First-principles data

crystal, symmetry, case, measured, theory, remark, result
rhombohedral GeBi₂Se₂Te₂, R3̄m, 2 GPa, -, MS-B86bl, -, volume 26.8 Å³/atom
YVO3, Imma, -, "YVO3 (Pnma): highest magnon energy = 35 meV (roughly, at 5 K, by inelastic neutron scattering, on a powder); YVO3 (perovskite): Néel temperature = 115 K (onset of C-type order; changes to G-type at 77 K)", r2SCAN+U, -, Neel temperature 155 K; mean field temperature 219 K; Curie Weiss temperature 94 K; magnon bandwidth 102 meV; fastest magnon speed 10 km/s
rhombohedral Y₅Ni₁₉ intermetallic, R3̄m, -, -, DFT (r2SCAN), -, magnetisation 0.20 T; spin polarisation at Fermi level -36 %
triclinic C₇H₈ClNO₆, P1̄, -, -, r2SCAN+rVV10, -, field gradient Vzz (N) 2.26 ×10²¹ V/m²; field gradient's asymmetry (N) 0.23; quadrupole coupling size (N) 1.12 MHz; highest NQR line (N) 0.901 MHz; field gradient Vzz (Cl) 0.34 ×10²¹ V/m²; field gradient's asymmetry (Cl) 0.87
Ir2Ni10Cu3Au, Pmmm, -, -, DFT (PBEsol), doubtful, net moment 0.14 μB/atom
tetragonal Fe₃Ir₄ intermetallic, I4/mmm, -, -, r2SCAN + SOC, -, spin magnetisation 0.36 T
hexagonal chromium mononitride (CrN), P6₃/mmc, -, -, DFT (r2SCAN), -, mean on site force constant (Cr) 285 N/m; mean on site force constant (N) 262 N/m
double perovskite Ba₂ZnMoO₆, -, -, -, DFT (r2SCAN), -, onset of strong absorption (10 per μm) 2.994 eV; reflectance at 589 nm 19.07 %; refractive index at 589 nm 2.551; extinction coefficient at 589 nm 0.000; refractive index at 193 nm 2.157; extinction coefficient at 193 nm 0.622
orthorhombic lithium strontium arsenide (LiSrAs), Pnma, "(010)-oriented surface, 6.7 Å thick layer", -, r2SCAN+rVV10, -, calculated band gap 1.32 eV
orthorhombic Y₂Co₂Zn intermetallic, Immm, -, -, DFT (r2SCAN), -, absorption of a small sphere in water (400 to 700 nm) 16 μm²/μm³; absorption of a small sphere in water (700 to 1350 nm) 5.5 μm²/μm³
C8H4N2, P21/c, at 1 GPa, -, DD-RSH-CAM, -, calculated band gap 5.61 eV
monoclinic Mo₂Ga₂Al₇ intermetallic, C2/m, -, -, DFT (r2SCAN), -, volume 15.9 Å³/atom
tetragonal LiBSe₂, I4̄2d, -1.5% [001] uniaxial strain, -, DFT (LDA), -, onset of strong absorption (10 per μm) 3.718 eV; reflectance at 589 nm 23.30 %; refractive index at 589 nm 2.866; extinction coefficient at 589 nm 0.000; refractive index at 193 nm 2.266; extinction coefficient at 193 nm 2.352
tetragonal Mg₄Zr₃ intermetallic, I4/mmm, -, -, DFT (r2SCAN), -, plasma frequency 3.65 eV; rms Fermi velocity 4.37 ×10⁵ m/s; resistivity times mean free path 17.7 ×10⁻¹⁶ Ω m²; lowest plasma frequency 1.85 eV; highest plasma frequency 4.27 eV; resistivity times mean free path along best axis 13.1 ×10⁻¹⁶ Ω m²
tetragonal GaAl₄N₂P₃, I4̄m2, -, -, PET-OMat-S (machine-learned potential), -, lowest optical phonon at the zone centre (negative if imaginary) 91.84 cm⁻¹
hexagonal tantalum nitride (Ta₅N₆), P6₃/mcm, dilute Rh impurity, -, DFT (r2SCAN), it replaces Ta, heat of solution at saturation 1.44 eV; change of volume 1.9 Å³ per solute atom; solute moment 1.2 μB